DFT results

Pb2ZrTiO6 (Pm, No. 6) by r²SCAN -> density 7.85 g/cm^3
Sr4CoAu (P4/mmm, No. 123) by HSE06 -> formation enthalpy -0.10 eV atom⁻¹
Nb6RuZn (Pm-3) by r²SCAN -> average Bader charge of Nb 0.43 e, average Bader charge of Ru -1.72 e, average Bader charge of Zn -0.85 e
Y8AsTe3S3 (R-3m, No. 166) by r2SCAN+rVV10 -> σ_abs/V for a small spherical nanoparticle in water at λ = 400–700 nm 27 μm²/μm³, σ_abs/V for a small spherical nanoparticle in water at λ = 700–1350 nm 9.5 μm²/μm³
BeZnGe2As4 (I-4, No. 82) by r²SCAN -> main Raman peak position 474 cm-1, integrated intensity of the strongest Raman line as a percentage of the total 23, absolute Raman efficiency of the dominant peak 7200 ×10⁻⁹ per cm per sr, total Raman scattering efficiency 32000 ×10⁻⁹ per cm per sr, average electronic dielectric constant 12.16
Sr3GaTi2O9 (P-3m1, No. 164) by r²SCAN -> unscreened free-carrier plasma energy ħω_p 1.86 eV, lowest plasmon frequency 1.03 eV, above-plasmon transparency window width 2.61 eV, solar-weighted absorptance of an optically thick sample 82 %, daylight transmittance of a 10 nm film 96 %, width of the hyperbolic region 0.00 eV
2H-WS2 (P63/mmc, No. 194), As_i, in the growth that favours it most by r2SCAN+rVV10 with HSE06 band edges -> defect formation energy E^f for a mid-gap Fermi level 4.74 eV
c-Si, N_Si by HSE06 -> (0/1+) level relative to the valence band maximum 0.47 eV, (0/1+) level's depth below the conduction band minimum 0.68 eV, (1−/0) level relative to the valence band maximum 0.93 eV, (1−/0) level's depth below the conduction band minimum 0.22 eV; vs measured: Si (Fd-3m): defect level below the conduction band 0.045 eV (for N, donor, electrical)
InGaAl2Sb4 (P-4m2, No. 115) by PET-OMAD-S (machine-learned potential) -> cell volume per atom 30.3 Å³/atom
AsSeI (P21/c) by r2SCAN with spin–orbit coupling -> Seebeck coefficient S of the undoped material in its most conductive direction at 900 K -525 uV/K, intrinsic thermopower along the third most conductive direction at 900 K -322 uV/K
Cu3SbTe3S (R3m, No. 160) by SevenNet-0 (machine-learned potential) -> cell volume per atom 26.4 Å³/atom
LiIn5S8 (F-43m, No. 216), (100) face by r²SCAN -> specific surface energy 0.38 J/m2
Y6RuI10 (P-1, No. 2) by r2SCAN+rVV10 -> cell volume per atom 36.8 Å³/atom
cubic SnTe by r²SCAN -> onset energy of strong light absorption (abs. coeff. 10/μm) 0.731 eV, reflectivity R(λ = 589 nm) 72.34 %, refractive index at 589 nm 2.937, optical constant k at λ = 589 nm 5.194, refractive index at 193 nm 1.577, optical constant k at λ = 193 nm 1.671; vs measured: refractive index 6.5 (at 1000 nm, 298 K)
BaNb2O3(PO4)2 (R-3m), electrons by HSE06 with spin–orbit coupling -> Seebeck coefficient α for a doping density of 1e+18/cm³ at 900 K -777 uV/K, Seebeck coefficient α for a doping density of 1e+19/cm³ at 900 K -579 uV/K, Seebeck coefficient α for a doping density of 1e+20/cm³ at 900 K -385 uV/K, Seebeck coefficient α for a doping density of 1e+21/cm³ at 900 K -207 uV/K
Nb2CP MAX phase, (10-10) face by PBEsol -> specific surface energy 2.11 J/m2
titanium trialuminide (001)/CsAgO(110) interface by r2SCAN+rVV10 -> minimum distance across the interface d_min 1.77 Å, interface dipole Δ 2.79 eV
Zr3Rh (Cmcm, No. 63) by r²SCAN -> formation enthalpy -0.45 eV atom⁻¹
Cs5F4Cl (C2/m, No. 12), +3.38% shear strain between [100] and [010] by PBEsol -> static dielectric constant κ 13.7
LiBO2 (I-42d, No. 122), Gd_Li by HSE06 (remark: 4f levels left out) -> (3−/2−) level relative to the valence band maximum 8.62 eV, (3−/2−) level's depth below the conduction band minimum 0.59 eV, (4−/3−) level relative to the valence band maximum 8.91 eV, (4−/3−) level's depth below the conduction band minimum 0.30 eV
Ba2MgSb2 (Ibam, No. 72) by r2SCAN+rVV10 -> vibrational free energy at 50 K 19 meV/atom, vibrational free energy at 100 K 11 meV/atom, vibrational free energy at 200 K -18 meV/atom, vibrational free energy at 298 K -60 meV/atom, vibrational free energy at 600 K -230 meV/atom, vibrational free energy at 1000 K -517 meV/atom
NaLi2V3O6 (Cm, No. 8) by HSE06 -> calculated lowest direct bandgap 1.481 eV, harmonic mean of the directional hole effective masses 1.013 m₀
ThOs4As12 (Im-3, No. 204), p-type transport by HSE06 with spin–orbit coupling -> peak thermoelectric power factor per relaxation time at 300 K 2.7 ×10¹⁰ W/(m K² s), peak thermoelectric power factor per relaxation time at 600 K 9.3 ×10¹⁰ W/(m K² s), peak thermoelectric power factor per relaxation time at 900 K 18 ×10¹⁰ W/(m K² s)
SrFe2O5 (C2/m, No. 12) by r2SCAN+U -> formation enthalpy -1.88 eV atom⁻¹
Ca4BiNTe (Cmcm, No. 63), (103) face, Ca4BiNTe-terminated, with Ca4BiNTe beneath, from the bulk band edges by r2SCAN+rVV10 -> E_vac − E_CBM 2.28 eV
LaAuGa2 (Cmcm, No. 63) by r²SCAN -> σ_abs/V for a small spherical nanoparticle in water at λ = 400–700 nm 18 μm²/μm³, σ_abs/V for a small spherical nanoparticle in water at λ = 700–1350 nm 6.7 μm²/μm³
MnGeS3 (C2, No. 5) by r2SCAN+rVV10 -> density 3.34 g/cm^3, ΔE vs. competing phases 113 meV/atom, cohesion energy 3.93 eV atom⁻¹
CrSe2 (R3m, No. 160) by HSE06 -> calculated E_gap 0.35 eV; vs measured: CrSe2 (1H (trigonal prismatic) monolayer, P63/mmc): band gap 0.75 eV (monolayer, film, nanostructure, scanning tunneling spectroscopy)
Ge3N4 (P31c, No. 159), Ta_Ge (site 2 of 2), 1 in 12 by rMS-RPBEl -> calculated largest eigenvalue gap in the neighborhood of the Fermi level 2.493 eV, calculated energy gap between occupied and unoccupied states 0.000 eV
Y2Cu2O5 (P42/m, No. 84) by r2SCAN+U -> cell volume per atom 11.9 Å³/atom; vs measured: Y2Cu2O5 (Pna21): volume 13.07 Å³/atom (diffraction)
Cu3TiS4 (I-42m) by r²SCAN -> site-resolved magnetic moment (S) 0.07 Bohr magnetons
HfFeP (P-62m, No. 189) by r²SCAN -> calculated band-gap energy (incl. SOC) 0.00 eV